Simulation summary

monoclinic ZnScF₅ (space group C2/c) by r²SCAN => ΔE(VB1–VB2) 0.24 eV
cubic SrFeGa₃ (space group Pm-3m) by r²SCAN => NN Fe–Ga separation 2.33 Å, NN Sr–Ga separation 3.29 Å
orthorhombic SrCaIr₄Ge₄ (space group Cmmm), +1.5% (001) biaxial strain by HISS => wavenumber of the lowest-lying optical phonon at the Brillouin zone centre (negative if imaginary) 83.34 cm⁻¹
hexagonal HfTiBS (space group P6₃mc) by MACE-MPA-0 (machine-learned potential) (remark: without LO-TO splitting) => highest phonon wavenumber at q = 0 (without LO–TO splitting) 434 cm⁻¹
monoclinic Mg₂PdF₈ (space group C2/m) by r²SCAN => bulk/shear modulus ratio 2.46, v_l 5.50 km s⁻¹, transverse sound velocity 2.82 km s⁻¹, Debye sound velocity v_D 3.16 km s⁻¹, Debye characteristic temperature 416 K, amorphous limit of the lattice thermal conductivity 1.2 W/m-K
monoclinic Na₂PbNiO₄ (space group P2/c), temperature: 300 by r2SCAN+U => four-phonon contribution to the total scattering rate of heat-carrying phonons at 300 K (BTE, r2SCAN+U) 5.1 %, r2SCAN+U BTE phonon MFP at 50% thermal conductivity accumulation at 300 K 34.0 nm
tetragonal CeScSi (space group I4/mmm) by r2SCAN+SOC => DOS near E_F (about ±0.2 eV) 1.970 states/eV per atom, maximum spin magnetic moment on a single atom 1.054 μ_B, largest orbital moment magnitude on any atom 0.264 μ_B [expt.: CeScSi (P-1): ordered moment 1.51 μB (for Ce, 1.5 K, neutron powder diffraction)]
BiF3 (space group Pnma) by r2SCAN with spin–orbit coupling => valence-band spin-splitting energy 0.00 meV, spin-splitting parameter α of the valence band 0.00 eV Å, conduction-band spin splitting 0.00 meV, linear spin-splitting coefficient of the conduction band 0.00 eV Å
cubic V₃Te (space group Pm-3n) by r²SCAN => ΔH_f -0.19 eV/atom
cubic ZnSe(110) on orthorhombic perovskite BaTiO₃(010), coincidence cell 3 by r2SCAN+rVV10 => work of separation (WoS) 0.746 J m⁻², shortest interatomic distance across the interface 1.95 Å, interface dipole 1.08 eV
orthorhombic Ni₂RhB (space group Cmcm) by r²SCAN => V_zz at the B nucleus -0.38 ×10²¹ V/m², B quadrupolar asymmetry parameter η_Q 0.76, B quadrupolar coupling magnitude 0.372 MHz, highest pure quadrupole resonance frequency of boron 0.203 MHz
orthorhombic RuIrO₄ (space group Cmmm) by r²SCAN => unsigned on-site spin magnetic moment (Ru, w/ SOC) 0.52 μ_B
tetragonal Cr₈Ru (space group I4/mmm) by r²SCAN => volume dependence of the magnetic moment, ∂ln m/∂ln V 1.75, bulk modulus B 128 GPa
Ba2CaTe3 (space group Fddd) by r2SCAN+rVV10 => average partial charge on barium by Bader partitioning 1.40 e, average partial charge on calcium by Bader partitioning 1.50 e, average partial charge on tellurium by Bader partitioning -1.43 e
monoclinic Cu₇Ge₂ (space group P2₁/m) by r²SCAN => computed energy band gap 0.00 eV
Li2CdSiSe4 (space group I-4) by GGA-PBEsol => wavenumber of the lowest-lying optical phonon at the Brillouin zone centre (negative if imaginary) 52.28 cm⁻¹, average ε_∞ 5.596, long-wavelength refractive index n_∞ averaged over polarisation directions 2.365, optical birefringence (extraordinary minus ordinary) 0.083